| compound | symmetry | case | theory | Sommerfeld coefficient [mJ/(mol K²)] | experiment |
|---|---|---|---|---|---|
| C1 Ta1 V2 | Cmcm, no. 63 | - | PBEsol+DMFT | 4.492 | - |
| Ge2 Hf1 Mo5 | P-4m2, no. 115 | - | PBEsol+DMFT | 10.152 | - |
| 2H-niobium diselenide (NbSe2) | P63/mmc, no. 194 | - | PBEsol+DMFT | 8.391 | Sommerfeld coefficient 19.08 mJ/(mol K²) (from 0.6 to 10 K, by relaxation calorimetry, on a single crystal) |
| As1 Ni1 Zn1 | P4/nmm, no. 129 | - | PBEsol+DMFT | 3.438 | - |
| Hf1 S8 Sn2 V1 | P3m1, no. 156 | biaxial ε∥ = +1%, (0001) plane | PBEsol+DMFT | 62.04 | - |
| D019 MoCo3 | - | - | PBEsol+DMFT | 19.024 | - |
| FeB-type titanium monosilicide (TiSi) | Pnma, no. 62 | +6.75% [001]/[010] shear strain | PBEsol+DMFT | 1.394 | - |
| La2CoNi5Cu4 | Cmmm | - | PBEsol+DMFT | 48.29 | - |